Calculated properties

Calculations on the lead cadmium sulfide PbCd₄S₅ (space group I4/mmm) with N12 yield a volume of 21.1 Å³/atom.
Calculations on SrSO₃ (space group P2₁/m) with SevenNet-0 (machine-learned potential) yield a volume of 14.6 Å³/atom.
With DFT-r2SCAN, we obtain for the yttrium rhodium phosphide Y₃Rh₇P₂ (space group Cmmm) a volume of 16.8 Å³/atom.
Calculations on La₃CSb (space group Cmcm) with r2SCAN+rVV10 yield a volume of 27.9 Å³/atom.
Calculations on CuAgN₂C₂O₂ (space group C2/m) with HSE06+D3 yield a volume of 14.7 Å³/atom.
With DFT-PBEsol, we obtain for AuPd intermetallic (space group I4₁/amd) a volume of 15.7 Å³/atom.
With r2SCAN+rVV10, we obtain for Gd₂O₂ICl (space group P4mm) a volume of 20.8 Å³/atom.
With r2SCAN+rVV10, we obtain for NaTlNpTe3 (space group P21/m) a volume of 33.6 Å³/atom.
Calculations on SrLa₂Zn₉ intermetallic (space group R3̄m) with DFT-r2SCAN yield a volume of 19.7 Å³/atom.
Calculations on the scandium tantalum oxide ScTa₃O₆ (space group P6₃22) with DFT-r2SCAN yield a volume of 11.8 Å³/atom.
Calculations on Mo₄Rh₃Pt intermetallic (space group Cmm2) with PET-OMat-S (machine-learned potential) yield a volume of 14.9 Å³/atom.
Calculations on Sc₂Zr₂Ag intermetallic (space group I4/mmm) with MACE-MPA-0 (machine-learned potential) yield a volume of 22.2 Å³/atom.
With PET-OMat-S (machine-learned potential), we obtain for Hf₅CrCo₄ intermetallic (space group P4/mmm) a volume of 15.9 Å³/atom.
With DFT-PBEsol, we obtain for In₂Ga₂AlAs₄P (space group Cm) a volume of 24.2 Å³/atom.
Calculations on LiNbIrAl intermetallic (space group F4̄3m) with DFT-r2SCAN yield a volume of 14.5 Å³/atom.
As measured, KCoF3 (Pm-3m) has a volume of 13.49 Å³/atom (diffraction). With DFT-r2SCAN, we obtain for KCoF3 (space group P4/mmm) a volume of 13.1 Å³/atom.
Calculations on Ru₄SiGe (space group Pmn2₁) with DFT-PBEsol yield a volume of 13.2 Å³/atom.
Calculations on CrPd₂Pt₉ intermetallic (space group P4/mmm) with DFT-r2SCAN yield a volume of 15.0 Å³/atom.
When CaSO4 (Cmcm) is measured, the volume is 12.73 Å³/atom (diffraction). With DFT-r2SCAN, we obtain for barite-type CaSO₄ (space group Pnma) a volume of 11.8 Å³/atom.
Calculations on CsZnBiF6 (space group P312) (-1.5% biaxial strain in the (10-10) plane) with r2SCAN+D4 yield a volume of 20.4 Å³/atom.
Calculations on Ga5Al3Sb4As4 (space group Amm2) (+3% uniaxial strain along [100]) with PET-OMat-S (machine-learned potential) yield a volume of 27.3 Å³/atom.
Calculations on PtSnBi3 (space group C2/m) with r2SCAN+rVV10 yield a volume of 28.6 Å³/atom.
In the lab, V2O3 (C2/c) shows a volume of 10.01 Å³/atom (diffraction). Calculations on monoclinic V₂O₃ with r2SCAN+U yield a volume of 10.1 Å³/atom.
With DFT-HSE06, we obtain for La4PdAg3 (space group Pmm2) (-1.5% biaxial strain in the (001) plane) a volume of 28.1 Å³/atom.